DFT results

Crystal	Space group	Case	Method	Remark	Result	experiment
MgCdSn2P4	#82	temperature: 300	HSE	-	HSE06 BTE lattice thermal conductivity κL in the best-conducting direction at room temperature 17.10 W/m·K; HSE06-BTE average κ_lat at room temperature with no isotope scattering 17.50 W/m·K; proportion of heat-carrying phonon scattering due to 4-phonon interactions at room temperature (Peierls-Boltzmann equation, HSE06 hybrid functional) 12.7 %; phonon mean free path at 50% cumulative lattice thermal conductivity at room temperature (BTE, HSE06) 361.2 nm; a-axis lattice thermal conductivity at room temperature (BTE, HSE06) 16.29 W/m·K; κL along b at room temperature (BTE, HSE06) 16.29 W/m·K	-
CaScHf4Pt4Cu2Sn5Sb	#156	temperature: 300	HSE	k-mesh untested	HSE06 BTE lattice thermal conductivity κL in the best-conducting direction at room temperature 8.28 W/m·K; HSE06-BTE average κ_lat at room temperature with no isotope scattering 6.54 W/m·K; a-axis lattice thermal conductivity at room temperature (BTE, HSE06) 8.28 W/m·K; κL along b at room temperature (BTE, HSE06) 8.28 W/m·K; lattice thermal conductivity along the c axis at room temperature (BTE, HSE06) 2.79 W/m·K	-
smithsonite (ZnCO3)	#167	temperature: 300	HSE	-	HSE06 BTE lattice thermal conductivity κL in the best-conducting direction at room temperature 4.33 W/m·K; HSE06-BTE average κ_lat at room temperature with no isotope scattering 4.31 W/m·K; proportion of heat-carrying phonon scattering due to 4-phonon interactions at room temperature (Peierls-Boltzmann equation, HSE06 hybrid functional) 9.4 %; phonon mean free path at 50% cumulative lattice thermal conductivity at room temperature (BTE, HSE06) 10.3 nm; a-axis lattice thermal conductivity at room temperature (BTE, HSE06) 4.19 W/m·K; κL along b at room temperature (BTE, HSE06) 4.19 W/m·K	thermal conductivity 3.47 W/(m K) (polycrystal, 308 K, Birch-type apparatus on machined disks)
Li2O	#225	temperature: 300, grain: 20	HSE	-	HSE06 BTE lattice thermal conductivity κL in the best-conducting direction at room temperature 20.81 W/m·K; HSE06-BTE average κ_lat at room temperature with no isotope scattering 21.48 W/m·K; proportion of heat-carrying phonon scattering due to 4-phonon interactions at room temperature (Peierls-Boltzmann equation, HSE06 hybrid functional) 11.1 %; phonon mean free path at 50% cumulative lattice thermal conductivity at room temperature (BTE, HSE06) 10.4 nm; a-axis lattice thermal conductivity at room temperature (BTE, HSE06) 20.81 W/m·K; κL along b at room temperature (BTE, HSE06) 20.81 W/m·K	-
alpha-Sb2Te3	-	temperature: 300	HSE06+D3	-	HSE06 BTE lattice thermal conductivity κL in the best-conducting direction at room temperature 2.40 W/m·K; HSE06-BTE average κ_lat at room temperature with no isotope scattering 2.06 W/m·K; proportion of heat-carrying phonon scattering due to 4-phonon interactions at room temperature (Peierls-Boltzmann equation, HSE06 hybrid functional) 7.9 %; phonon mean free path at 50% cumulative lattice thermal conductivity at room temperature (BTE, HSE06) 11.4 nm; a-axis lattice thermal conductivity at room temperature (BTE, HSE06) 2.40 W/m·K; κL along b at room temperature (BTE, HSE06) 2.40 W/m·K	thermal conductivity 4 W/(m K) (in the basal plane, bulk, approximate)
In4AsP3	P-43m	temperature: 300	HSE	-	HSE06 BTE lattice thermal conductivity κL in the best-conducting direction at room temperature 48.48 W/m·K; HSE06-BTE average κ_lat at room temperature with no isotope scattering 48.69 W/m·K; proportion of heat-carrying phonon scattering due to 4-phonon interactions at room temperature (Peierls-Boltzmann equation, HSE06 hybrid functional) 25.8 %; phonon mean free path at 50% cumulative lattice thermal conductivity at room temperature (BTE, HSE06) 952.6 nm; a-axis lattice thermal conductivity at room temperature (BTE, HSE06) 48.48 W/m·K; κL along b at room temperature (BTE, HSE06) 48.48 W/m·K	-
BaZn2O3	Cmc21	temperature: 300	HSE	-	HSE06 BTE lattice thermal conductivity κL in the best-conducting direction at room temperature 3.87 W/m·K; HSE06-BTE average κ_lat at room temperature with no isotope scattering 3.38 W/m·K; proportion of heat-carrying phonon scattering due to 4-phonon interactions at room temperature (Peierls-Boltzmann equation, HSE06 hybrid functional) 9.2 %; phonon mean free path at 50% cumulative lattice thermal conductivity at room temperature (BTE, HSE06) 41.1 nm; a-axis lattice thermal conductivity at room temperature (BTE, HSE06) 2.73 W/m·K; κL along b at room temperature (BTE, HSE06) 3.44 W/m·K	-
V2O3F	Pmma	temperature: 300	HSE	without scattering by spins	HSE06 BTE lattice thermal conductivity κL in the best-conducting direction at room temperature 31.46 W/m·K; HSE06-BTE average κ_lat at room temperature with no isotope scattering 20.45 W/m·K; a-axis lattice thermal conductivity at room temperature (BTE, HSE06) 21.27 W/m·K; κL along b at room temperature (BTE, HSE06) 31.46 W/m·K; lattice thermal conductivity along the c axis at room temperature (BTE, HSE06) 8.55 W/m·K	-
CuPt-ordered GaAlAs2	R3m	-	HSE	-	HSE06 BTE lattice thermal conductivity κL in the best-conducting direction at room temperature 46.56 W/m·K	-
PtGeSe	Pca21	-	HSE	-	HSE06 BTE lattice thermal conductivity κL in the best-conducting direction at room temperature 20.27 W/m·K; increase in lattice thermal conductivity on isotopic purification at room temperature (HSE06) 3.28 %	-
Sr2TeBr2	#164	temperature: 300	HSE	-	HSE06 BTE lattice thermal conductivity κL in the best-conducting direction at room temperature 3.09 W/m·K; HSE06-BTE average κ_lat at room temperature with no isotope scattering 2.20 W/m·K; proportion of heat-carrying phonon scattering due to 4-phonon interactions at room temperature (Peierls-Boltzmann equation, HSE06 hybrid functional) 13.0 %; phonon mean free path at 50% cumulative lattice thermal conductivity at room temperature (BTE, HSE06) 25.4 nm; a-axis lattice thermal conductivity at room temperature (BTE, HSE06) 3.09 W/m·K; κL along b at room temperature (BTE, HSE06) 3.09 W/m·K	-
AlVO4	#63	temperature: 300	HSE	-	HSE06 BTE lattice thermal conductivity κL in the best-conducting direction at room temperature 24.55 W/m·K; HSE06-BTE average κ_lat at room temperature with no isotope scattering 20.70 W/m·K; proportion of heat-carrying phonon scattering due to 4-phonon interactions at room temperature (Peierls-Boltzmann equation, HSE06 hybrid functional) 3.5 %; phonon mean free path at 50% cumulative lattice thermal conductivity at room temperature (BTE, HSE06) 42.1 nm; a-axis lattice thermal conductivity at room temperature (BTE, HSE06) 24.55 W/m·K; κL along b at room temperature (BTE, HSE06) 20.31 W/m·K	-